DFT results

compound	space group	functional	remark	result
monoclinic Tl2SrF8	C2/m	DFT (r2SCAN)	-	formation energy relative to the convex hull 0.0 meV atom⁻¹; cohesive energy of the solid 3.82 eV per atom; crystal density 7.53 g/cm3; formation energy E_f calculated with spin–orbit coupling (SOC) -2.617 eV per atom
Ni2Pd3O8	C2/m	r2SCAN+U	-	formation energy relative to the convex hull 35 meV atom⁻¹; crystal density 6.59 g/cm3
orthorhombic BaSn3S4	Cmcm	r2SCAN+rVV10	-	formation energy relative to the convex hull 60 meV atom⁻¹; cohesive energy of the solid 4.09 eV per atom; crystal density 4.60 g/cm3; formation energy E_f calculated with spin–orbit coupling (SOC) -0.967 eV per atom
cubic Cs2NaYI6	Fm-3m	r2SCAN+rVV10	-	formation energy relative to the convex hull 10 meV atom⁻¹; cohesive energy of the solid 3.26 eV per atom; crystal density 4.26 g/cm3; formation energy E_f calculated with spin–orbit coupling (SOC) -1.667 eV per atom
Eu2PuMoO6	C2/m	r2SCAN+U	One compound that might be among its lowest competing phases, Eu4Mo4O11 (from the Materials Project, space group Pbam, with 76 atoms in its primitive cell), went uncalculated, so the energy above the hull may be too low	formation energy relative to the convex hull 57 meV atom⁻¹
Li2SnF6	P42/mnm	DFT (r2SCAN)	-	formation energy relative to the convex hull 10 meV atom⁻¹; cohesive energy of the solid 4.28 eV per atom; crystal density 4.07 g/cm3; formation energy E_f calculated with spin–orbit coupling (SOC) -2.978 eV per atom
Na3PaS4	P2/c	DFT (r2SCAN)	-	formation energy relative to the convex hull 0.0 meV atom⁻¹; cohesive energy of the solid 4.38 eV per atom; crystal density 3.85 g/cm3; formation energy E_f calculated with spin–orbit coupling (SOC) -1.708 eV per atom
NaTl3Np2Te6	C2/m	r2SCAN+rVV10	-	formation energy relative to the convex hull 37 meV atom⁻¹; cohesive energy of the solid 3.61 eV per atom; crystal density 7.50 g/cm3; formation energy E_f calculated with spin–orbit coupling (SOC) -0.813 eV per atom
monoclinic Ba4SbPCl2	P2/m	r2SCAN+rVV10	-	formation energy relative to the convex hull 55 meV atom⁻¹; cohesive energy of the solid 4.18 eV per atom; crystal density 4.33 g/cm3; formation energy E_f calculated with spin–orbit coupling (SOC) -1.946 eV per atom
triclinic SrMo3(BO3)4	P1	r2SCAN+U	-	formation energy relative to the convex hull 53 meV atom⁻¹; crystal density 4.53 g/cm3
RbNa2Ag3As2	R-3m	r2SCAN+rVV10	-	formation energy relative to the convex hull 0.0 meV atom⁻¹; cohesive energy of the solid 2.72 eV per atom; crystal density 5.17 g/cm3
rhombohedral Mg2CoNpO6	R3	r2SCAN+U	-	formation energy relative to the convex hull 39 meV atom⁻¹; crystal density 6.41 g/cm3; formation energy E_f calculated with spin–orbit coupling (SOC) -2.741 eV per atom
orthorhombic Na(NH3)2NH2	C2221	r2SCAN+rVV10	-	formation energy relative to the convex hull 1 meV atom⁻¹; cohesive energy of the solid 3.24 eV per atom; crystal density 1.30 g/cm3
monoclinic CaCuCl3	C2/c	r2SCAN+rVV10	-	formation energy relative to the convex hull 43 meV atom⁻¹; cohesive energy of the solid 3.95 eV per atom; crystal density 2.93 g/cm3
tetragonal Ra2AuInO4	P4/mmm	DFT (r2SCAN)	-	formation energy relative to the convex hull 0.0 meV atom⁻¹; cohesive energy of the solid 4.54 eV per atom; crystal density 9.01 g/cm3; formation energy E_f calculated with spin–orbit coupling (SOC) -2.026 eV per atom
Rb3IO5	Cmcm	DFT (r2SCAN)	-	formation energy relative to the convex hull 0.0 meV atom⁻¹; cohesive energy of the solid 3.20 eV per atom; crystal density 4.40 g/cm3; formation energy E_f calculated with spin–orbit coupling (SOC) -1.228 eV per atom